Calculated properties

y-Y2Si2O7 / Boltzmann equation in r2SCAN / share of the lattice thermal conductivity that is tunnelling between modes at 300 K by the Boltzmann equation in r2SCAN: 4.65 % / ratio of the best direction's lattice thermal conductivity to the worst's at 300 K by the Boltzmann equation in r2SCAN: 1.15 / lattice thermal conductivity in its worst direction at 300 K by the Boltzmann equation in r2SCAN: 6.99 W/(m K) / mean width of the phonons, as a share of their frequency, at 300 K by the Boltzmann equation in r2SCAN: 1.53 % / mean lattice thermal conductivity at 300 K by the Boltzmann equation in r2SCAN: 7.43 W/(m K) / mean lattice thermal conductivity in r2SCAN at 300 K in grains of 20 nm: 2.76 W/(m K) [lab value: Y2Si2O7 (C2/m): thermal conductivity 5.4 W/(m K) (295 K)]